Computed values

We ran r²SCAN on Sr3CaHf4O12 (Pm) and found that its ρ is 7.48 g/cm^3, its energy above the convex hull of competing phases is 8 meV atom⁻¹ and its cohesive energy is 6.99 eV/atom.
We ran r²SCAN+rVV10 on AlB2-type YSi₂ (10-11)/tetragonal Si₃Ge (112) [diamond structure (110)] and found that its minimum distance across the interface d_min is 2.32 Å and its interfacial dipole energy is -0.809 eV.
When Al₃YSrO₇ (Cmm2, no. 35) is calculated with r²SCAN, the centre wavenumber of the strongest Raman band is 611 cm^-1, the percentage of the total Raman spectral area in the strongest line is 9, the Raman efficiency of the strongest peak is 7.7 ×10⁻⁹ per cm per sr, the Raman scattering efficiency integrated over the whole spectrum is 87 ×10⁻⁹ per cm per sr and the average high-frequency dielectric constant ε_∞ is 3.05.
When MgSrBaP₂ (Cmc2₁, no. 36) (600 K) is calculated with r²SCAN+rVV10, the lattice component of thermal conductivity (κ_l) is 1.6 W/(m K), the lattice thermal conductivity κ_pure of isotopically pure material is 1.6 W/(m K), the κ_L at 100 nm grain size is 1.3 W/(m K), the phonon thermal diffusivity D_ph is 1.1 mm²/s, the constant-volume heat capacity is 1.44 MJ/(m³ K) and the heat-capacity-weighted anharmonic linewidth-to-frequency ratio in percent is 3.4.
We ran PET-OMAD-S (machine-learned potential) on In2GaAs2Bi (Cm) and found that its G_H is 20.84 GPa, its VRH-averaged elastic modulus E is 54.57 GPa, its VRH Poisson's ratio is 0.309, its longitudinal wave speed c_L in a polycrystal is 3.469 km s⁻¹, its transverse elastic wave velocity in the polycrystal is 1.824 km s⁻¹ and its Debye temperature from elastic constants is 197.5 K.
When Mg on Si's site next to N on O's site in alpha-quartz SiO2 (P3221) is calculated with PBE0 (remark: Mg_Si–N_O can rearrange into a lower defect), the charge-state transition level (2+/+) referenced to the VBM is 2.36 eV, the charge-state transition level (+/0) referenced to the VBM is 2.76 eV, the charge-state transition level (0/-) referenced to the VBM is 3.88 eV and the charge-state transition level (-/2-) referenced to the VBM is 5.12 eV.
When a (100)-oriented surface of RuNb₃ (Immm, no. 71) (t_film = 9.6 Å) is calculated with HSE, the computed energy band gap is 0.00 eV.
When LaCO (C2/m, no. 12) is calculated with r²SCAN, the centre wavenumber of the strongest Raman band is 1921 cm^-1, the percentage of the total Raman spectral area in the strongest line is 32, the Raman efficiency of the strongest peak is 490 ×10⁻⁹ per cm per sr, the Raman scattering efficiency integrated over the whole spectrum is 1500 ×10⁻⁹ per cm per sr and the average high-frequency dielectric constant ε_∞ is 4.34.
When WVAgO₆ (P-31c, no. 163) is calculated with r²SCAN, the conduction-band effective mass is 2.40 m_e.
When an Er substitutional on Sr (Er_{Sr}) in Sr₄Ba₃O₇ (Immm, no. 71) (4i, frac. coords. 0 0 0.43, growth conditions minimizing the defect's E_form) is calculated with r²SCAN with HSE06 band edges, the defect formation energy E^f for a mid-gap Fermi level is -0.98 eV.
When molybdenum(IV) oxide (R3m, no. 160) is calculated with r²SCAN+rVV10, the average volume per atom is 11.2 A^3/atom. In the lab, MoO2 (P21/c) shows a volume of 10.83 Å³/atom (diffraction).
We ran HISS on Fr₂GeCl₄ (I4/mmm, no. 139) and found that its lowest zone-center optical phonon frequency (negative if imaginary) is -161.2 cm^-1.
We ran r²SCAN on Al₃In₃PSb₅ (P3m1, no. 156) (remark: without LO-TO splitting) and found that its highest optical phonon frequency at Γ is 411 cm^-1.
When KTlTe5 (Cm) is calculated with r²SCAN+rVV10, the interband imaginary permittivity ε″ at 3 eV is 11 and the interband imaginary permittivity ε″ at 5 eV is 4.6.
We ran r²SCAN on Au₂MgF₈ (P2₁/c, no. 14) (300 K) and found that its median speed of heat-carrying phonons along the highest-κ direction is 1.3 km s⁻¹ and its median lifetime of heat-carrying phonons along the direction of highest thermal conductivity is 7.2 ps.
We ran r²SCAN on HoB₃ (Pmc2₁, no. 26) (partner: Mg(0001)) and found that its work of adhesion W_ad on Mg(0001) (r2SCAN) is 2.12 J/m².
We ran r²SCAN+rVV10 on CrCsP₂O₂Se₄S (C2, no. 5) and found that its hole band mass in a direction inclined at 17° to [100] is 0.55 m_e and its effective hole mass along a direction tilted 17° from the normal to the a–b plane is 11 m_e.
We ran B3PW91 on MnTe (Cmc21) and found that its net magnetic moment μ is 0.00 μB/atom.
We ran r²SCAN on Ni₂HfSc (Amm2, no. 38) and found that its plasma frequency is 3.99 eV, its rms band velocity at the Fermi level is 4.17 ×10⁵ m/s, its ρλ is 13.3 ×10⁻¹⁶ Ω m², its ω_p,min is 3.51 eV, its ω_p,max is 4.29 eV and its product of resistivity and electron mean free path along the most favourable axis is 11.3 ×10⁻¹⁶ Ω m².
We ran r²SCAN on CuPtNb (P-6m2, no. 187) and found that its average volume per atom is 14.8 A^3/atom.
When Be₃Zn₂MgTe₆ (C2, no. 5) is calculated with HSE06 with spin-orbit coupling where it matters, at 300 K, the HSE06 hole DOS mass is 0.70 m_e.
When La₄BBr₅ (C2/m, no. 12) is calculated with r²SCAN+rVV10, the product of resistivity and electron mean free path along the least favourable axis is 155 ×10⁻¹⁶ Ω m².
When amorphous In₂O₃-doped SnO₂ (24.2 mol% In₂O₃) is calculated with r²SCAN+rVV10 (remark: a learned potential made the glass; this method failed its lab check; its conductivities tend to be low), the vibrational thermal conductivity at 600 K in the Allen–Feldman model is 0.922 W/(m K).
We ran r²SCAN+rVV10 with HSE06 band edges on a vacancy on the Cd sublattice (V_{Cd}) in InCdAsS (R3m, no. 160) (remark: further charges may be stable) and found that its charge-state transition level (-/2-) referenced to the VBM is 0.54 eV and its charge-state transition level (-/2-) under the CBM is 0.38 eV.
We ran HSE on Nb2O5 (C2/m) (remark: doubtful: a label or description may not fit the structure that was computed) and found that its average volume per atom is 17.6 A^3/atom. When Nb2O5 (C2/c) is measured, the volume is 11.91 Å³/atom (diffraction).
When YLaTe₃ (Cmcm, no. 63) is calculated with r²SCAN, the enthalpy of formation is -1.78 eV/atom.
We ran r²SCAN on SrCa3Sn2 (Pmc21) (remark: without LO-TO splitting) and found that its highest optical phonon frequency at Γ is 204 cm^-1.
When LuO₃ (Cmcm, no. 63) (-1% (001) biaxial strain) is calculated with r²SCAN, the lowest zone-center optical phonon frequency (negative if imaginary) is -299.8 cm^-1.
We ran r²SCAN, harmonic on ULi₃N₃ (Pm-3m, no. 221) and found that its min ω_opt(Γ) (r2SCAN, < 0 if imaginary) is 209 cm^-1, its highest Γ-point phonon frequency without LO-TO splitting (r2SCAN) is 542 cm^-1, its lowest wavenumber of the cell-doubling phonons calculated with r2SCAN (negative if imaginary) is 89 cm^-1, its largest imaginary phonon frequency (r2SCAN, given as negative, 0 if none) is 0 cm^-1, its maximum phonon energy ħω_max (r²SCAN) is 824 cm^-1 and its mean vibrational frequency from the r²SCAN functional is 348 cm^-1.
When Ca₂OCl₂ (Ibam, no. 72) is calculated with r²SCAN, the net magnetic moment μ is 0.00 μB/atom.
We ran GGA-PBEsol on Al2PAs (P-4m2) (-3% biaxial strain in the (110) plane) and found that its strain energy is 15.20 meV atom⁻¹ and its average in-plane stress (σ_xx + σ_yy)/2 (tensile > 0) is -3.862 GPa.
When GeBi₆Te₁₀ (R-3m, no. 166) (-3.6% (0001) biaxial strain) is calculated with HSE06+D3(BJ), the computed energy band gap is 0.91 eV.